Simulation summary

ScAlN₂ in No. 123, +3.6% uniaxial strain along [110] / B3LYP / calculated band-gap energy: 2.3 eV
ZnTe in F-43m, at 0.5 GPa / HSE06@PBE / calculated band-gap energy: 2.3 eV; vs experimental value: ZnTe (F-43m) at ambient pressure: band gap = 2.26 eV
Cs2LiAgPo2 in P-4m2 / HSE06 hybrid DFT / calculated band-gap energy: 1.4 eV
B1 NbC, at 5 GPa / GGA-PBEsol / calculated band-gap energy: 0.0 eV; vs experimental value: NbC (Fm-3m) at ambient pressure: band gap = 0 eV (a metal, no gap)